DFT results

In experiments on Fe2O(SO4)2·7H2O (P-1), the density is 2.2 g/cm³ (amarantite, measured specific gravity). Fe2O(SO4)2·7H2O [P-1] was studied in r²SCAN+U+rVV10, where its shear modulus equals 13.9 GPa, its Young's modulus equals 35.2 GPa, its Poisson ratio equals 0.27, its density equals 2.29 g/cm³, its hydrostatic bulk modulus equals 23.0 GPa and its universal anisotropy index equals 1.8.
TaFe$_{4}$Ir [F-43m, cubic] was studied in r2SCAN, where its shear modulus equals 93.5 GPa, its Young's modulus equals 244 GPa, its Poisson ratio equals 0.30, its density equals 12.8 g/cm³, its hydrostatic bulk modulus equals 208 GPa and its universal anisotropy index equals 0.18.
La$_{2}$Hg$_{3}$ [Cmcm, orthorhombic] was studied in r2SCAN, where its shear modulus equals 20 GPa and its Young's modulus equals 53 GPa.
K2PdTe3O12 [R-3m] was studied in r2SCAN, where its shear modulus equals 82.2 GPa, its Young's modulus equals 199 GPa, its Poisson ratio equals 0.21, its density equals 4.94 g/cm³, its hydrostatic bulk modulus equals 114 GPa and its universal anisotropy index equals 0.19.
Within r2SCAN, SrPd$_{4}$Al$_{6}$ [P-6m2, hexagonal] is found to have a shear modulus of 48.9 GPa, a Young's modulus of 128 GPa, a Poisson ratio of 0.31, a density of 5.93 g/cm³, a hydrostatic bulk modulus of 115 GPa and a universal anisotropy index of 0.03.
Rb$_{2}$ZrSeS$_{2}$ [Cmcm, orthorhombic] was studied in r²SCAN+rVV10, where its shear modulus equals 12.0 GPa, its Young's modulus equals 31.2 GPa, its Poisson ratio equals 0.30, its density equals 3.59 g/cm³, its hydrostatic bulk modulus equals 25.0 GPa and its universal anisotropy index equals 1.4.
As measured, PdSn4 (Ccce) has a bulk modulus of 89 GPa (powder). PdSn$_{4}$ [Ccce, orthorhombic] was studied in r2SCAN, where its shear modulus equals 26.2 GPa, its Young's modulus equals 69.1 GPa, its Poisson ratio equals 0.32, its density equals 8.00 g/cm³, its hydrostatic bulk modulus equals 64.2 GPa and its universal anisotropy index equals 0.24.
Within r2SCAN, BaZn$_{2}$Al$_{5}$ [Immm, orthorhombic] is found to have a shear modulus of 43.4 GPa, a Young's modulus of 106 GPa, a Poisson ratio of 0.22, a density of 4.19 g/cm³, a hydrostatic bulk modulus of 61.5 GPa and a universal anisotropy index of 0.55.
Within r2SCAN, Ca$_{2}$MgAu$_{2}$ [P4/mbm, tetragonal] is found to have a shear modulus of 20.6 GPa, a Young's modulus of 54.7 GPa, a Poisson ratio of 0.33, a density of 6.76 g/cm³, a hydrostatic bulk modulus of 52.7 GPa and a universal anisotropy index of 0.77.
Within r²SCAN+rVV10, Ba$_{2}$YAg$_{5}$Se$_{6}$ [C2/m, monoclinic] is found to have a shear modulus of 21.0 GPa, a Young's modulus of 55.8 GPa, a Poisson ratio of 0.33, a density of 6.46 g/cm³, a hydrostatic bulk modulus of 52.0 GPa and a universal anisotropy index of 0.71.
Rh5PtAl6 [Cmmm] was studied in r2SCAN, where its shear modulus equals 93.8 GPa, its Young's modulus equals 245 GPa, its Poisson ratio equals 0.31, its density equals 8.99 g/cm³, its hydrostatic bulk modulus equals 211 GPa and its universal anisotropy index equals 1.2.
Sr3Cu26O16 [R32] was studied in r²SCAN+U, where its shear modulus equals 8 GPa and its Young's modulus equals 22 GPa.
Experiment gives CaMnSiO4(OH) (P212121) a density of 3.64 g/cm³ (mozartite). Within r²SCAN+U, mozartite CaMnSiO$_{4}$(OH) is found to have a shear modulus of 62.0 GPa, a Young's modulus of 158 GPa, a Poisson ratio of 0.27, a density of 3.67 g/cm³, a hydrostatic bulk modulus of 113 GPa and a universal anisotropy index of 0.20.
Within r2SCAN, FeCo$_{3}$Al$_{2}$ [P-3m1, trigonal] is found to have a shear modulus of 118 GPa and a Young's modulus of 293 GPa.
Within r2SCAN, Tl2TiTa2WO11 [C2/c] is found to have a shear modulus of 78 GPa and a Young's modulus of 207 GPa.
Zr$_{6}$C$_{2}$N [P4$_{2}$/mnm, tetragonal] was studied in r2SCAN, where its shear modulus equals 94.3 GPa, its Young's modulus equals 238 GPa, its Poisson ratio equals 0.26, its density equals 6.42 g/cm³, its hydrostatic bulk modulus equals 168 GPa and its universal anisotropy index equals 0.33.
Within r2SCAN, Ho$_{3}$CrB$_{7}$ [Cmcm, orthorhombic] is found to have a shear modulus of 158 GPa, a Young's modulus of 363 GPa, a Poisson ratio of 0.15, a density of 8.24 g/cm³, a hydrostatic bulk modulus of 172 GPa and a universal anisotropy index of 0.06.
Within r2SCAN, Sc2ZrSnC [P4/mmm] is found to have a shear modulus of 86.4 GPa, a Young's modulus of 209 GPa, a Poisson ratio of 0.21, a density of 5.57 g/cm³, a hydrostatic bulk modulus of 119 GPa and a universal anisotropy index of 0.08.
Within r²SCAN+rVV10, ordered In$_{0.75}$Al$_{0.25}$Sb [I-42m, tetragonal] is found to have a shear modulus of 24.6 GPa, a Young's modulus of 63.3 GPa, a Poisson ratio of 0.28, a density of 5.38 g/cm³, a hydrostatic bulk modulus of 48.9 GPa and a universal anisotropy index of 0.57.
Sc$_{2}$Pt$_{2}$Al [Immm, orthorhombic] was studied in r2SCAN, where its shear modulus equals 48.1 GPa, its Young's modulus equals 129 GPa, its Poisson ratio equals 0.35, its density equals 9.24 g/cm³, its hydrostatic bulk modulus equals 137 GPa and its universal anisotropy index equals 1.8.
Within r2SCAN, LaGaOSe2 [Pca21] is found to have a shear modulus of 33 GPa and a Young's modulus of 83 GPa.
Within r2SCAN, Mg$_{2}$CuGe$_{2}$ [C2/m, monoclinic] is found to have a shear modulus of 23.7 GPa, a Young's modulus of 64.4 GPa, a Poisson ratio of 0.36, a density of 4.87 g/cm³, a hydrostatic bulk modulus of 74.1 GPa and a universal anisotropy index of 5.9.
Within r2SCAN, Ti$_{6}$O$_{7}$ [P-1, triclinic] is found to have a shear modulus of 112 GPa and a Young's modulus of 286 GPa.
Within r²SCAN+U, MgFeCrO$_{4}$ [Imma, orthorhombic] is found to have a shear modulus of 75 GPa and a Young's modulus of 198 GPa.
Within r²SCAN+U, Fe2GaCrO6 [Cm] is found to have a shear modulus of 70 GPa and a Young's modulus of 185 GPa.
In the lab, SrTeO3 (phase not stated) shows a density of 4.82 g/cm³. Within r2SCAN, strontium tellurite (SrTeO$_{3}$) [C2, monoclinic] is found to have a shear modulus of 19.0 GPa, a Young's modulus of 48.7 GPa, a Poisson ratio of 0.28, a density of 4.84 g/cm³, a hydrostatic bulk modulus of 36.2 GPa and a universal anisotropy index of 0.43.
ZrRhIrSn [I-4m2, tetragonal] was studied in r2SCAN, where its shear modulus equals 77.4 GPa, its Young's modulus equals 206 GPa, its Poisson ratio equals 0.33, its density equals 12.3 g/cm³, its hydrostatic bulk modulus equals 202 GPa and its universal anisotropy index equals 0.70.
Cr$_{2}$Pd$_{9}$Ag [P4/mmm, tetragonal] was studied in r2SCAN, where its shear modulus equals 53.2 GPa, its Young's modulus equals 144 GPa, its Poisson ratio equals 0.35, its density equals 10.8 g/cm³, its hydrostatic bulk modulus equals 165 GPa and its universal anisotropy index equals 1.3.
SnGe [F-43m] was studied in r²SCAN+rVV10, where its shear modulus equals 36 GPa and its Young's modulus equals 89 GPa.
RbSH [P21/m] was studied in r²SCAN+rVV10, where its shear modulus equals 6.0 GPa, its Young's modulus equals 16.0 GPa, its Poisson ratio equals 0.33, its density equals 2.56 g/cm³, its hydrostatic bulk modulus equals 14.5 GPa and its universal anisotropy index equals 7.6.
Within r2SCAN, LaNb$_{2}$Al$_{4}$ [I4/mmm, tetragonal] is found to have a shear modulus of 56.7 GPa, a Young's modulus of 144 GPa, a Poisson ratio of 0.27, a density of 5.29 g/cm³, a hydrostatic bulk modulus of 104 GPa and a universal anisotropy index of 0.47.
ZnC$_{6}$H$_{2}$O$_{4}$N$_{2}$·2H$_{2}$O [P-1, triclinic] was studied in r²SCAN+rVV10, where its shear modulus equals 15.3 GPa, its Young's modulus equals 39.7 GPa, its Poisson ratio equals 0.30, its density equals 2.32 g/cm³, its hydrostatic bulk modulus equals 19.1 GPa and its universal anisotropy index equals 6.5.